Computed values

Compound & Symmetry & System & Theory & Remark & Result & experimental value \\
\hline
Sc-Ru-Bi compound Sc$_{2}$RuBi & #123 & - & DFT-r2SCAN & - & Bi 6p electron count per atom (filled states) 3.6; occupied Bi 6p band center relative to the Fermi level -3.44 eV & - \\
C$_{2}$GeHf$_{4}$S & #187 & - & DFT-r2SCAN & metallic, and in good metals electrons carry most of the heat & electronic heat conductivity λ$_{e}$ at room temperature by the Wiedemann–Franz–Lorenz law 18 W m⁻¹ K⁻¹; bulk/shear modulus ratio 1.45; longitudinal sound velocity 5.37 km s⁻¹; transverse acoustic velocity 3.22 km s⁻¹; average sound velocity 3.56 km s⁻¹; θ$_{Debye}$ 426 K; κ$_{L}$,min 1.1 W m⁻¹ K⁻¹ & - \\
EuPtSi & P213 & - & DFT-r2SCAN & - & magnetization 1.22 T; degree of spin polarisation at the Fermi energy 68 % & - \\
FeB-type hafnium monosilicide & - & - & r²SCAN + spin-orbit coupling & The undoped crystal's own electrons and holes change the coefficient by 10 μV/K or more up to 10²¹ per cm³ at 300 K, up to 10²¹ at 600 K and up to 10²¹ at 900 K, and the second set's often at heavier doping and lower temperature too. Those values, of which some even have their sign reversed, hang on the overlap, and on giving electrons and holes the same relaxation time. HSE06 gives these bands no gap & S$_{c}$ (undoped, 300 K) -23 μV/K; S$_{c}$ (undoped, 600 K) -40 μV/K; S$_{c}$ (undoped, 900 K) -49 μV/K & - \\
C$_{2}$F$_{3}$Sc$_{4}$ & #164 & - & r²SCAN+rVV10 & - & Sc 3d electron count per atom (filled states) 1.6; occupied Sc 3d band center relative to the Fermi level -3.76 eV; C 2p electron count per atom (filled states) 3.5; occupied C 2p band center relative to the Fermi level -2.94 eV; F 2p electron count per atom (filled states) 5.6; occupied F 2p band center relative to the Fermi level -8.23 eV & - \\
Br$_{4}$I$_{2}$PdRb$_{2}$ & #139 & p-type conduction & HSE06 + spin-orbit coupling & - & thermopower S with 1e+18 carriers/cm³ at 600 K 645 μV/K; thermopower S with 1e+19 carriers/cm³ at 600 K 451 μV/K; thermopower S with 1e+20 carriers/cm³ at 600 K 266 μV/K; thermopower S with 1e+21 carriers/cm³ at 600 K 116 μV/K & - \\
Ca$_{2}$VCrF$_{10}$ (calcium vanadium chromium fluoride) & #2 & 6 GPa & DFT-PBEsol & - & cell volume per atom 12.2 A^3/atom & - \\
4H-silicon carbide & #186 & As replacing Si next to Ga replacing Si & DFT-HSE06 & shallow levels aren't counted & lowest-energy charge state throughout the bandgap 0 e & - \\
CuF$_{7}$Sb & #74 & - & r²SCAN+U & - & E$_{hull}$ 0.0 meV/atom; ρ$_{calc}$ 3.75 g cm⁻³; ΔE$_{f}$ with SOC -2.285 eV/atom & - \\
Pd$_{4}$CuSb (palladium copper antimonide) & #65 & - & DFT-r2SCAN & - & 44 component of the elastic stiffness tensor in Voigt notation 80.1 GPa; 55 component of the elastic stiffness tensor in Voigt notation 2.9 GPa; 66 component of the elastic stiffness tensor in Voigt notation 75.5 GPa & - \\
YTiNbO$_{6}$ (yttrium titanium niobium oxide) & #14 & - & DFT-r2SCAN & - & incompressibility 165 GPa & - \\
NbS & Cm & - & DFT-r2SCAN & - & imaginary part of the dielectric constant due to interband transitions at 0.5 eV 29; imaginary part of the dielectric constant due to interband transitions at 0.75 eV 22; imaginary part of the dielectric constant due to interband transitions at 1 eV 18; imaginary part of the dielectric constant due to interband transitions at 1.25 eV 19; imaginary part of the dielectric constant due to interband transitions at 1.5 eV 22; imaginary part of the dielectric constant due to interband transitions at 2 eV 22 & - \\
K$_{2}$O$_{6}$PbTe & #146 & - & DFT-r2SCAN & - & E$_{hull}$ 0.0 meV/atom; energy of cohesion 3.80 eV/atom; ρ$_{calc}$ 5.21 g cm⁻³; ΔE$_{f}$ with SOC -1.381 eV/atom & - \\
NiIn2SnO6 & R3 & at 300 K & r²SCAN+U & - & size of cubic forces relative to harmonic forces in per cent for classical thermal motion 15; four-phonon percentage of the total scattering rate of heat-carrying phonons 4; wave-like tunneling share of κ$_{L}$ in percent 2 & - \\
Mn-Ga-Al compound MnGa$_{2}$Al$_{6}$ & #189 & - & PBEsol+DMFT & - & largest long-lived d-shell local moment in the paramagnetic state 0.265 μB; maximum instantaneous local moment of a d shell 1.845 μB; effective mass enhancement 1.131 & - \\
Ti-Ta-Mo-Ru compound TiTaMoRu & #99 & - & DFT-PBEsol & - & cell volume per atom 15.3 A^3/atom & - \\
Al$_{2}$GeMgN$_{4}$ & #121 & calculated at 600 K & DFT-r2SCAN & - & κ$_{L}$ 40 W m⁻¹ K⁻¹; k$_{L}$ (no isotope scattering) 42 W m⁻¹ K⁻¹; lattice thermal conductivity at a grain size of 100 nm 22 W m⁻¹ K⁻¹; lattice thermal diffusivity α$_{L}$ 12 mm²/s; ρc_v 3.30 MJ/(m³ K); heat-capacity-weighted anharmonic linewidth-to-frequency ratio in percent 0.63 & - \\
CdZn3Ge4N8 & P1 & - & a hybrid's calculation of manganese's light (HSE06 ΔSCF on r²SCAN+U's structure, scaled to measurement) & - & Mn²⁺ photoluminescence (PL) energy 2.133 eV & - \\
rhombohedral tricalcium silicate & - & - & a fit to the RPA's screening (on r²SCAN's bands) & - & reciprocal screening length 1.41 Å⁻¹ & - \\
Cl$_{3}$F$_{3}$Mn$_{2}$Na$_{2}$ & #155 & - & r²SCAN+U & - & V$_{zz}$ at the Na nucleus 0.68 ×10²¹ V/m²; quadrupole asymmetry parameter for sodium 0.00; absolute value of eQV_zz/h at the sodium nucleus 1.70 MHz; highest-frequency Na NQR line 0.852 MHz; V$_{zz}$ at the Mn nucleus -0.33 ×10²¹ V/m²; quadrupole asymmetry parameter for manganese 0.00 & - \\
HZO & #125 & p-type conduction & HSE06 + spin-orbit coupling & - & thermopower S with 1e+18 carriers/cm³ at 900 K 918 μV/K; thermopower S with 1e+19 carriers/cm³ at 900 K 720 μV/K; thermopower S with 1e+20 carriers/cm³ at 900 K 522 μV/K; thermopower S with 1e+21 carriers/cm³ at 900 K 323 μV/K & - \\
GaTi4N3 & P63/mmc & - & DFT-r2SCAN & - & cell volume per atom 11.2 A^3/atom & - \\
CsNpAgS$_{3}$ (cesium neptunium silver sulfide) & #63 & biaxial ε$_{∥}$ = +1.2%, (001) plane & DFT-PBEsol & - & cell volume per atom 26.7 A^3/atom & unstrained CsNpAgS3 (Cmcm): volume = 26.86 Å³/atom (100 K, diffraction) \\
TiRu2OsAl2 & P4/mmm & (113) surface & DFT-r2SCAN & on (113), next to Al, Os and Ti & N$_{2}$ dissociation barrier relative to the adsorbed molecule at the r2SCAN level 1.06 eV; activation barrier E$_{a}$ for dissociative adsorption of N$_{2}$(g) calculated with the r2SCAN functional 0.02 eV; r2SCAN transition-state energy for N$_{2}$ dissociation 0.02 eV & - \\
Ge$_{4}$S$_{2}$SeTe & #8 & - & DFT-r2SCAN & doubtful: it relaxed to a cell whose proportions differ from the given one's by over 8% & calculated smallest direct gap 0.796 eV & - \\
CaCrO3 & C2/c & - & r²SCAN+U & - & absolute value of eQV_zz/h at the chromium nucleus 24.6 MHz; highest-frequency Cr NQR line 12.5 MHz & - \\
HfTiSi (hafnium titanium silicide) & #129 & - & r²SCAN+SOC & - & formation energy -0.78 eV/atom & - \\
AlAsGa$_{2}$P$_{2}$ & #25 & neutral vacancy on the Ga sublattice (site 4 of 4), 24-atom simulation cell & DFT-PBEsol & doubtful & M$_{tot}$ per cell 0.129 μB; maximum local spin moment 0.015 μB & - \\
Sn5Se4 & P21/c & - & r²SCAN+rVV10 & - & incompressibility 28 GPa & - \\
MoPtNi4 & F-43m & Cu substituting for Ni, 1 in 16 & DFT-PBEsol & - & ΔE$_{sub}$ 0.40 eV & - \\
La$_{3}$NSeTe(110) slab & #11 & 7.6 Å thick layer & DFT-PBEsol & - & calculated bandgap 0.00 eV & - \\
Cs$_{2}$F$_{5}$NbORb & #107 & - & SevenNet-0 (machine-learned potential) & - & elastic constant C$_{11}$ 38.41 GPa; elastic constant C$_{12}$ 28.48 GPa; elastic constant C$_{13}$ 11.81 GPa; elastic constant C$_{33}$ 51.55 GPa; elastic constant C$_{44}$ -4.02 GPa & - \\